We ran r2SCAN on Ca3 In3 Ni1 Sn2 (P-62m) and found that its shear modulus is 36.2 GPa, its Young's modulus (Y) is 88.7 GPa, its Poisson's ratio is 0.22, its ρ is 5.68 g/cm^3, its inverse volume compressibility is 53.5 GPa and its A<sub>U</sub> is 0.21.
We ran r2SCAN+rVV10 on Pd1 Se2 (Cmce) and found that its ε′(633 nm) is -2.6 and its imaginary part of the dielectric constant at a wavelength of 633 nm is 27.
When Cl4 Gd2 S1 (C2/c) is calculated with r2SCAN, the average vibrational frequency of the gadolinium atoms is 102 cm⁻¹, the average vibrational frequency of the sulfur atoms is 248 cm⁻¹ and the average vibrational frequency of the chlorine atoms is 165 cm⁻¹.
We ran r2SCAN+rVV10 on Ga1 S3 Sn1 (P2<sub>1</sub>) and found that its V<sub>zz</sub> at the Ga nucleus is 3.47 ×10²¹ V/m², its asymmetry parameter of the electric field gradient at Ga is 0.81, its magnitude of the Ga quadrupole coupling constant is 14.3 MHz, its position of the highest-frequency peak in the gallium NQR spectrum is 7.91 MHz, its V<sub>zz</sub> at the Sn nucleus is -3.66 ×10²¹ V/m² and its asymmetry parameter of the electric field gradient at Sn is 0.19.
When α-GaO(OH) (Pnma) (start: HSE06) is calculated with G0W0 from HSE06, the lowest direct HSE06+G0W0 bandgap is 6.91 eV and the E<sub>g</sub>^dir − E<sub>g</sub> (HSE06+G0W0) is 0.00 eV. When GaO(OH) (Pnma) is measured, the band gap is 4.9 eV (nanostructure, UV-vis absorption).
We ran r2SCAN+U on chenite Pb<sub>4</sub>Cu(SO<sub>4</sub>)<sub>2</sub>(OH)<sub>6</sub> and found that its atomic volume is 12.2 Å^3/atom. As measured, Pb4Cu(SO4)2(OH)6 (P-1) has a volume of 12.11 Å³/atom (diffraction).
We ran HSE06 on Sr on the Te site in a-O<sub>0.6667</sub>Te<sub>0.3333</sub> (remark: this method failed its lab check; a learned potential made the glass; the carrier often lies away from the defect) and found that its standard deviation of the (0/-1) trap level above E<sub>V</sub> among sites is 0.30 eV, its standard deviation of the (-1/-2) trap level above E<sub>V</sub> among sites is 0.10 eV and its standard deviation of the (0/-2) trap level above E<sub>V</sub> among sites is 0.18 eV.
When Ir1 Pt2 Zn5 (I4/mmm) is calculated with r2SCAN, the formation energy per atom is -0.37 eV atom⁻¹.
When Ba3 Sr1 Te4 (Cmmm) is calculated with r2SCAN+rVV10 and r2SCAN, the Frohlich coupling strength for holes is 1.99, the hole-polaron binding energy E<sub>b</sub> is 37 meV, the m* (hole polaron) is 0.91 m_0 and the effective LO phonon energy ħω_LO is 18 meV.
We ran r2SCAN with HSE06 band edges on Ta3Mo on amorphous ZrO2 (remark: a learned potential made the glass; doubtful) and found that its p-type Schottky barrier height is 3.91 eV.
We ran rMS-RPBEl on Al3 Ir2 Nb1 (P4/mmm) and found that its atomic volume is 14.6 Å^3/atom.
When Ga5NPAs3 (Cm) (at 2 GPa) is calculated with HSE06, the calculated E<sub>g</sub>^dir is 0.784 eV.
We ran r2SCAN on Hf1 Si1 V1 (I4/mmm) and found that its shear modulus is 77.3 GPa, its Young's modulus (Y) is 198 GPa, its Poisson's ratio is 0.28, its ρ is 8.95 g/cm^3 and its inverse volume compressibility is 150 GPa.
We ran r2SCAN on Al1 In1 Mg2 (P4/mmm) and found that its V<sub>zz</sub> at the Mg nucleus is 0.08 ×10²¹ V/m², its asymmetry parameter of the electric field gradient at Mg is 0.00, its magnitude of the Mg quadrupole coupling constant is 0.381 MHz, its position of the highest-frequency peak in the magnesium NQR spectrum is 0.114 MHz, its V<sub>zz</sub> at the In nucleus is -2.93 ×10²¹ V/m² and its asymmetry parameter of the electric field gradient at In is 0.00.
When Rh2 Sb1 Sn1 Sr1 (P4/nmm) is calculated with r2SCAN, the V<sub>zz</sub> at the Sb nucleus is -18.3 ×10²¹ V/m², the asymmetry parameter of the electric field gradient at Sb is 0.00, the magnitude of the Sb quadrupole coupling constant is 241 MHz and the position of the highest-frequency peak in the antimony NQR spectrum is 72.3 MHz.
We ran r2SCAN on Co1 Fe1 La2 Si2 (P-4m2) and found that its V<sub>zz</sub> at the La nucleus is 2.95 ×10²¹ V/m², its asymmetry parameter of the electric field gradient at La is 0.48, its magnitude of the La quadrupole coupling constant is 14.7 MHz, its position of the highest-frequency peak in the lanthanum NQR spectrum is 3.08 MHz, its V<sub>zz</sub> at the Fe nucleus is -2.68 ×10²¹ V/m² and its asymmetry parameter of the electric field gradient at Fe is 0.00.
When Pd6InGe (P4/mmm) is calculated with r2SCAN, the L* is 86, the CIELAB a* is 0.00, the colour coordinate b* is 3 and the C* is 3.
We ran PBEsol on a neutral W vacancy (site 1 of 3) in W3Si5C8 (Pm) (64-atom cell) and found that its electronic density of states near the Fermi level (within about 0.4 eV) is 0.315 states/eV per atom.
When Cl6 Ra1 Sn2 (C2/m) is calculated with r2SCAN+rVV10 shifted to the HSE06 gap, the RI (long-wavelength limit) is 1.99, the optical permittivity ε<sub>opt</sub> is 3.98, the real refractive index (589 nm) is 2.07, the long-wavelength birefringence is 0.150, the birefringence Δn at 589 nm is 0.194 and the Abbe coefficient is 18.
When Mn1 Ni3 O6 (Cmmm) is calculated with r2SCAN+U, the highest magnetic moment on any atom is 3.41 μ_B, the saturation magnetic polarisation J<sub>s</sub> is 0.61 T, the abs(P(E<sub>F</sub>)) is 100 % and the magnetic energy difference ΔE = E<sub>other</sub> − E<sub>FM</sub> (lowest-energy other order) is 35 meV per magnetic atom.
When Ac2 Br2 S1 Se1 (P-4m2) (under biaxial strain of +1.5% in the (001) plane) is calculated with PBEsol (remark: without LO-TO splitting), the top zone-centre optical mode is 207 cm⁻¹.
When the (010) surface of Co1 Cu2 Sc3 (Cmmm) (film thickness 13.4 Å) is calculated with r2SCAN (remark: doubtful), the highest spin moment of any atom is 1.083 μ_B.
We ran r2SCAN on the (110) surface of CuAlSeS (Cc) (ending in Cu over Se and Cu, from the bulk band edges) and found that its surface electron affinity χ is 3.33 eV.
When interstitial H in La3BeAlS7 (P63) (in the growth that favours it most) is calculated with r2SCAN with HSE06 band edges, the formation energy for E<sub>F</sub> in the middle of the band gap is 1.34 eV.